Simulation summary

spinel Co2GeO4 by HSE => calculated band gap 3.30 eV [measured: band gap 3.16 eV (diffuse reflectance)]